Simulation summary

Formula	Space group	Case	experiment	Functional	Result
Ba3NiO4	R-3c	under biaxial strain of +1% in the (0001) plane	-	DFT-r2SCAN	maximum atom-resolved spin moment 1.311 Bohr magnetons
Ir7Zn	Fm-3m	neutral V_Ir defect (next to 10 Ir and 2 Zn), simulation box of 32 atoms	-	r2SCAN-L	N(E) within ~0.4 eV of EF 0.853 states/eV per atom
Mg3B6C8	C2221	-	-	DFT-r2SCAN	B0 154 GPa
CeMg3	Fm-3m	-	-	DFT-r2SCAN	d(log moment)/d(log volume) 0.47; incompressibility K 37.1 GPa
NiIrSi4	P4/mmm	-	-	DFT-r2SCAN	shear elastic modulus 58 GPa; Young's modulus of elasticity 157 GPa
Ti5C2N3	P-6m2	-	-	DFT-HSE06	heat of formation -1.0 eV per atom
In3NAsSb	P3m1	uniaxial strain ∥ [1-100]: +1%	-	TM	N(E) within ~0.2 eV of EF 0.167 states/eV per atom
LiMn4N4	I4/m	-	-	DFT-HSE06	calculated VBM–CBM gap 0.0 eV
Ti6VZn5	Cmmm	-	-	DFT-r2SCAN	main component Vzz of the EFG tensor at V 1.02 ×10²¹ V/m²; (Vxx − Vyy)/Vzz at the V site 0.82; V quadrupolar coupling constant CQ (absolute value) 1.29 MHz; position of the highest-frequency peak in the vanadium NQR spectrum 0.256 MHz
TiO2(100) [P42/mnm]/Al2O3(100) [C2/m]	-	-	-	r2SCAN+rVV10	work of separation per unit area 0.70 J/m^2; shortest distance across the interface 1.88 angstrom; interface dipole potential 0.48 eV
SrPtBr6	C2/c	-	-	r2SCAN+rVV10	electron occupation of the 5d subshell per platinum atom 8.3; barycentre of the filled part of the Pt 5d band referenced to the valence band edge Ev -3.48 eV; electron occupation of the 4p subshell per bromine atom 5.4; barycentre of the filled part of the Br 4p band referenced to the valence band edge Ev -1.87 eV
Pd3Ag5Au2	P-1	-	-	DFT-r2SCAN	DOS at EF with SOC 0.29 per eV per atom
FeB-type MnB	Pnma	-	a = 5.539, b = 2.962, c = 4.127 Å (single crystal, 295 K, single-crystal X-ray diffraction, on the paper's own axes)	DFT (LDA)	lattice parameter a 5.293 angstrom; b lattice parameter 2.935 angstrom; unit-cell parameter c 4.017 angstrom
Pd2PtTe6	C2/m	-	-	r2SCAN+rVV10	ε2 at 3 eV excluding the intraband (Drude) term 9.8; ε2 at 5 eV excluding the intraband (Drude) term 5.4
La2NiAuC	P4/mmm	-	-	DFT-r2SCAN	DOS at EF with SOC 0.79 per eV per atom
LiB3N	P-3m1	-	-	DFT-r2SCAN	heat of formation -0.4 eV per atom
Cs4AuCuAs2	C2/m	neutral V_Au defect, pure-element reservoirs, 32-atom supercell	-	MACE-MPA-0 (machine-learned potential)	formation energy E_f 1.3 eV
BaSn(PO4)2	C2/m	-	-	DFT-r2SCAN	net magnetic moment μ 0.0 μB per atom
Fe4PdPtB4	P4/m	FM ordering	-	PBEsol+SOC	N(E) within ~0.4 eV of EF 0.738 states/eV per atom; maximum atom-resolved spin moment 1.826 Bohr magnetons; highest atom-resolved orbital moment mL in absolute value 0.033 Bohr magnetons
In2Ga8Al	P4/mmm	-	-	DFT-r2SCAN	lightness (L*) 93; CIE 1976 a* coordinate 0.00; CIELAB yellow-blue coordinate b* -2; CIELAB chroma C* 2
TiNb4Te2S6	P-1	-	-	PBEsol+DMFT at 600 K with a fixed double counting	share of the density of states projected onto magnetic ions at the poorer gap edge in dynamical mean-field theory (0 if there is no gap or a wide band sets it) 0.00 %
Ir(111) in contact with PbWO4(001)	-	-	-	r2SCAN+rVV10	interlayer distance at the interface 2.14 angstrom
RbScS2	R-3m	-	-	DFT-r2SCAN	shortest Sc–S distance 2.62 angstrom; shortest Rb–S distance 3.27 angstrom
V4AlSn	P4/mmm	-	-	DFT-r2SCAN	electron occupation of the 3d subshell per vanadium atom 4.0; mean energy of the filled vanadium 3d states measured from the Fermi level -1.25 eV; electron occupation of the 3p subshell per aluminum atom 2.5; mean energy of the filled aluminum 3p states measured from the Fermi level -2.63 eV; electron occupation of the 5s subshell per tin atom 1.4; mean energy of the filled tin 5s states measured from the Fermi level -8.23 eV